Thermal expansion at 300 K, by material and method

### sanmartinite (ZnWO4)
| source | value | notes |
|---|---|---|
| r²SCAN | 8.7 10⁻⁶/K | calculated |
| a learned potential, quasi-harmonic to first order, on a structure that the potential relaxed and DFT didn't | 7.6 10⁻⁶/K | calculated |
| measured | 8 10⁻⁶/K | powder, along a, 300 K, synchrotron and neutron diffraction |

### spinel CoCr2O4 (Fd-3m)
| source | value | notes |
|---|---|---|
| r2SCAN+U | 5.1 10⁻⁶/K | calculated |
| r2SCAN+U, quasi-harmonic to first order | 5 10⁻⁶/K | calculated |
| measured | 7.4 10⁻⁶/K | 298 to 1173 K, Setsys thermal analyser |

### zinc-blende GaSb
| source | value | notes |
|---|---|---|
| r²SCAN | 6.739 10⁻⁶/K | calculated |
| r2SCAN+rVV10 | 6.4 10⁻⁶/K | calculated |
| PET-OMAD-S (machine-learned potential) | 6.707 10⁻⁶/K | calculated |
| GGA-PBEsol | 6.448 10⁻⁶/K | calculated |
| r2SCAN+rVV10, quasi-harmonic to first order | 6.4 10⁻⁶/K | calculated |
| measured | 6.9 10⁻⁶/K | zincblende, 300 K |
| measured | 6.7 10⁻⁶/K | zincblende |

### NaZnSb (P4/nmm)
| source | value | notes |
|---|---|---|
| PBEsol, quasi-harmonic to first order | 26 10⁻⁶/K | calculated |
| PBEsol, fully quasi-harmonic | 30.5 10⁻⁶/K | calculated |
| measured | 31.9 10⁻⁶/K | tetragonal PbClF (Cu2Sb) type, 298 to 868 K, high-temperature synchrotron powder XRD |

### YAP (YAlO3)
| source | value | notes |
|---|---|---|
| a learned potential, quasi-harmonic to first order, on a structure that the potential relaxed and DFT didn't | 6.5 10⁻⁶/K | calculated |
| r²SCAN | 7.1 10⁻⁶/K | calculated |
| r2SCAN, quasi-harmonic to first order | 6.9 10⁻⁶/K | calculated |
| measured | 9 10⁻⁶/K | perovskite, single crystal |
| measured | 8.2 10⁻⁶/K | - |

### huebnerite MnWO4
| source | value | notes |
|---|---|---|
| r2SCAN+U | 7.7 10⁻⁶/K | calculated |
| a learned potential, quasi-harmonic to first order, on a structure that the potential relaxed and DFT didn't | 7 10⁻⁶/K | calculated |
| GGA-PBEsol | 9 10⁻⁶/K | calculated |
| PBEsol, quasi-harmonic to first order | 8.6 10⁻⁶/K | calculated |
| measured | 7.7 10⁻⁶/K | - |

### BaCeO3 (Pnma)
| source | value | notes |
|---|---|---|
| r²SCAN | 9.5 10⁻⁶/K | calculated |
| r2SCAN, quasi-harmonic to first order | 9.1 10⁻⁶/K | calculated |
| measured | 11.2 10⁻⁶/K | 298 to 1000 K |

### alpha-cristobalite SiO2
| source | value | notes |
|---|---|---|
| GGA-PBEsol | 28.29 10⁻⁶/K | calculated |
| measured | 12.5 10⁻⁶/K | α-cristobalite, 293 to 373 K |

### chalcopyrite CuInSe2
| source | value | notes |
|---|---|---|
| r²SCAN | 8.226 10⁻⁶/K | calculated |
| GGA-PBEsol | 6.625 10⁻⁶/K | calculated |
| PET-OMAD-S (machine-learned potential) | 6.849 10⁻⁶/K | calculated |
| measured | 6.6 10⁻⁶/K | chalcopyrite, 300 K |
| measured | 8.11 10⁻⁶/K | chalcopyrite |

### rhombohedral Bi2Te3 (R-3m)
| source | value | notes |
|---|---|---|
| r2SCAN+rVV10, quasi-harmonic to first order | 13.2 10⁻⁶/K | calculated |
| r2SCAN+rVV10 | 13.3 10⁻⁶/K | calculated |
| measured | 16 10⁻⁶/K | tetradymite, 300 K |

### tetragonal PdO
| source | value | notes |
|---|---|---|
| r²SCAN | 5.1 10⁻⁶/K | calculated |
| PBEsol, fully quasi-harmonic | 6 10⁻⁶/K | calculated |
| GGA-PBE | 6.61 10⁻⁶/K | calculated |
| GGA-PBEsol | 5.219 10⁻⁶/K | calculated |
| PET-OMAD-S (machine-learned potential) | 5.683 10⁻⁶/K | calculated |
| measured | 6.7 10⁻⁶/K | tetragonal, along a, 293 to 1023 K |

### Mg2SiO4 (Fd-3m)
| source | value | notes |
|---|---|---|
| r²SCAN | 6.8 10⁻⁶/K | calculated |
| r2SCAN, quasi-harmonic to first order | 6.6 10⁻⁶/K | calculated |
| measured | 6.2 10⁻⁶/K | 295 K, experimental ambient value |
| measured | 10.2 10⁻⁶/K | 293 to 973 K, X-ray powder diffraction |

### AlB2-type ScB2
| source | value | notes |
|---|---|---|
| r2SCAN, quasi-harmonic to first order | 6 10⁻⁶/K | calculated |
| PET-OMAD-S (machine-learned potential) | 5.47 10⁻⁶/K | calculated |
| r²SCAN | 5.78 10⁻⁶/K | calculated |
| GGA-PBEsol | 5.651 10⁻⁶/K | calculated |
| PBEsol, quasi-harmonic to first order | 5.9 10⁻⁶/K | calculated |
| measured | 7.1 10⁻⁶/K | 293 to 873 K, average over directions |

### fluorite-type LaH2
| source | value | notes |
|---|---|---|
| GGA-PBEsol | 5.333 10⁻⁶/K | calculated |
| LDA | 4.684 10⁻⁶/K | calculated |
| measured | 10.6 10⁻⁶/K | 300 to 923 K |

### Pd (Fm-3m)
| source | value | notes |
|---|---|---|
| PET-OMAD-S (machine-learned potential) | 13.03 10⁻⁶/K | calculated |
| r²SCAN | 12 10⁻⁶/K | calculated |
| GGA-PBEsol | 10.3 10⁻⁶/K | calculated |
| GGA-PBE | 12.19 10⁻⁶/K | calculated |
| LDA | 9.594 10⁻⁶/K | calculated |
| measured | 11.76 10⁻⁶/K | 273 to 373 K |